DFT (r2SCAN) run on orthorhombic GaIn2Mg4 (Immm) finished: E_hull = 81 meV atom⁻¹, crystal binding energy relative to isolated atoms = 2.13 eV/atom, DOS at E_F = 0.27 per eV per atom, γ_bare = 4.41 mJ/(mol K²), volumetric mass density = 4.20 g/cm3
PBEsol+DMFT run on RuPd3Ge2Si2 (P4mm), -0.75% biaxial strain in the (001) plane finished: linear specific heat coefficient γ = 16.728 mJ/(mol K²)
DFT (r2SCAN) run on TaNbGe (Fmmm) finished: E_hull = 90 meV atom⁻¹, crystal binding energy relative to isolated atoms = 6.47 eV/atom, DOS at E_F = 0.63 per eV per atom, γ_bare = 4.44 mJ/(mol K²), volumetric mass density = 11.36 g/cm3, formation enthalpy with spin-orbit coupling = -0.387 eV/atom
r2SCAN+rVV10 run on a-Al0.63Sr0.21K0.16O1.235 (remark: a learned potential made the glass) finished: phonon contribution to the entropy at 300 K = 2.27 k_B per atom, zero-point vibrational energy (ZPVE) = 77.0 meV atom⁻¹
DFT-PBEsol run on cubic AuNiMg2 (Fm-3m) finished: lowest ω_opt(Γ) (< 0 if imaginary) = 97.20 cm^-1, isotropically averaged linear thermal expansion coefficient (TEC) at 300 K = 17.71 ppm/°C, average Grüneisen parameter at 300 K = 2.042, constant-pressure heat capacity (Cp) at 300 K = 96.96 J/(mol K), entropy at 298.15 K = 140.76 J/(mol K)
r2SCAN+rVV10 run on monoclinic SnCs2Se3 (C2/m) finished: heat capacity at constant volume (50 K) = 90.6 J/(mol K), heat capacity at constant volume (100 K) = 122.4 J/(mol K), heat capacity at constant volume (200 K) = 141.0 J/(mol K), heat capacity at constant volume (298 K) = 145.2 J/(mol K), heat capacity at constant volume (600 K) = 148.8 J/(mol K), heat capacity at constant volume (1000 K) = 149.4 J/(mol K)
DFT (r2SCAN) run on orthorhombic Ga5Ag3Sr2 (Ibam) finished: E_hull = 27 meV atom⁻¹, crystal binding energy relative to isolated atoms = 3.01 eV/atom, DOS at E_F = 0.38 per eV per atom, γ_bare = 8.9 mJ/(mol K²), volumetric mass density = 6.53 g/cm3
r2SCAN+U run on orthorhombic HfCe3O7 (Cmcm) finished: E_hull = 7 meV atom⁻¹, DOS at E_F = 1.13 per eV per atom, γ_bare = 29.4 mJ/(mol K²), volumetric mass density = 7.34 g/cm3, N(E_F) including spin-orbit coupling = 1.14 per eV per atom
r2SCAN, harmonic run on cubic CuBC4N4 (P-43m) finished: upper-to-lower edge frequency ratio of the lowest phonon band gap (r2SCAN, 1 if no gap) = 1.12, phonon zero-point energy computed with the r2SCAN functional = 115.3 meV atom⁻¹, harmonic vibrational entropy at 298 K from r2SCAN = 198 J/(mol K)
DFT (r2SCAN) run on monoclinic Cu2BaF8 (C2) finished: heat capacity at constant volume (50 K) = 65 J/(mol K), heat capacity at constant volume (100 K) = 128 J/(mol K), heat capacity at constant volume (200 K) = 196 J/(mol K), heat capacity at constant volume (298 K) = 229 J/(mol K), heat capacity at constant volume (600 K) = 261 J/(mol K), heat capacity at constant volume (1000 K) = 270 J/(mol K)
PBEsol+DMFT at 600 K with a fixed double counting run on D019 Ti3Ga (P63/mmc) finished: magnetic-ion share of the DMFT DOS at the gap edge where that share is smaller (0 if gapless or if a wide band sets the gap) = 0.00 %, electronic heat capacity coefficient by DMFT = 8.76 mJ/(mol K²)
r2SCAN+rVV10 run on orthorhombic Bi4PtRhBa2 (Amm2) finished: E_hull = 0.0 meV atom⁻¹, crystal binding energy relative to isolated atoms = 4.04 eV/atom, DOS at E_F = 0.42 per eV per atom, γ_bare = 8.00 mJ/(mol K²), volumetric mass density = 9.75 g/cm3, formation enthalpy with spin-orbit coupling = -0.683 eV/atom
DFT (r2SCAN) run on Nb3CuN (Cmcm) finished: E_hull = 69 meV atom⁻¹, crystal binding energy relative to isolated atoms = 6.18 eV/atom, DOS at E_F = 0.65 per eV per atom, γ_bare = 7.65 mJ/(mol K²), volumetric mass density = 8.38 g/cm3
PET-OMat, harmonic, on a structure that the potential relaxed and DFT didn't run on trigonal CrGa3Te6 (P-31m) finished: upper-to-lower edge frequency ratio of the lowest phonon band gap (machine-learning potential, 1 if no gap) = 1.09, vibrational zero-point energy calculated with a machine learning force field = 22.5 meV atom⁻¹, vibrational entropy at 298 K by a learned potential = 427 J/(mol K)
DFT (r2SCAN) run on V2Mo3Cr4 (P-3m1) finished: E_hull = 134 meV atom⁻¹, crystal binding energy relative to isolated atoms = 4.41 eV/atom, DOS at E_F = 0.53 per eV per atom, γ_bare = 11.25 mJ/(mol K²), volumetric mass density = 8.12 g/cm3
DFT (r2SCAN) run on Sc3Te (P4/mmm) finished: E_hull = 113 meV atom⁻¹, crystal binding energy relative to isolated atoms = 4.17 eV/atom, DOS at E_F = 0.89 per eV per atom, γ_bare = 8.40 mJ/(mol K²), volumetric mass density = 4.66 g/cm3, formation enthalpy with spin-orbit coupling = -0.579 eV/atom
DFT (r2SCAN) run on co-substituted Pd3In7 (Au on 1/6 Pd sites, Zn on 3/14 In sites) (remark: it fails the test of stability) finished: relative formation volume ΔV_f/V_elements = -2.90 %, enthalpy of formation = -0.364 eV/atom, decomposition energy (compound minus competing phases) = 0.053 eV/atom
DFT (r2SCAN) run on monoclinic Al2Ta2Ti5 (C2/m) finished: E_hull = 83 meV atom⁻¹, crystal binding energy relative to isolated atoms = 5.34 eV/atom, DOS at E_F = 0.75 per eV per atom, γ_bare = 16.02 mJ/(mol K²), volumetric mass density = 7.10 g/cm3, formation enthalpy with spin-orbit coupling = -0.177 eV/atom
DFT (r2SCAN) run on hexagonal PtNi3Co3 (P63/m) finished: E_hull = 44 meV atom⁻¹, crystal binding energy relative to isolated atoms = 4.86 eV/atom, DOS at E_F = 0.89 per eV per atom, γ_bare = 14.63 mJ/(mol K²), volumetric mass density = 11.36 g/cm3, formation enthalpy with spin-orbit coupling = -0.029 eV/atom
r2SCAN+U run on AgCu2NiCl6 (P-1) finished: E_hull = 68 meV atom⁻¹, DOS at E_F = 0.52 per eV per atom, γ_bare = 12.2 mJ/(mol K²), volumetric mass density = 4.00 g/cm3
r2SCAN+U run on LiMnVF6 (P321) finished: heat capacity at constant volume (50 K) = 26.1 J/(mol K), heat capacity at constant volume (100 K) = 82.8 J/(mol K), heat capacity at constant volume (200 K) = 156.6 J/(mol K), heat capacity at constant volume (298 K) = 188.1 J/(mol K), heat capacity at constant volume (600 K) = 214.2 J/(mol K), heat capacity at constant volume (1000 K) = 220.5 J/(mol K)
PBEsol+DMFT run on rhombohedral VB2 (R-3m) finished: linear specific heat coefficient γ = 1.161 mJ/(mol K²); vs experiment: VB2 (P6/mmm): Sommerfeld coefficient = 3.99 mJ/(mol K²) (from the heat capacity, on a strongly textured, nearly single-crystalline sample)
r2SCAN, harmonic run on rhombohedral ordered Hf0.5Zr1.5C (R-3m) finished: upper-to-lower edge frequency ratio of the lowest phonon band gap (r2SCAN, 1 if no gap) = 1.97, phonon zero-point energy computed with the r2SCAN functional = 55.8 meV atom⁻¹, harmonic vibrational entropy at 298 K from r2SCAN = 70.2 J/(mol K)
PBEsol+DMFT run on hexagonal Co3Rh(0001) slab (P63/mmc), 4.1 Å film finished: linear specific heat coefficient γ = 83.64 mJ/(mol K²)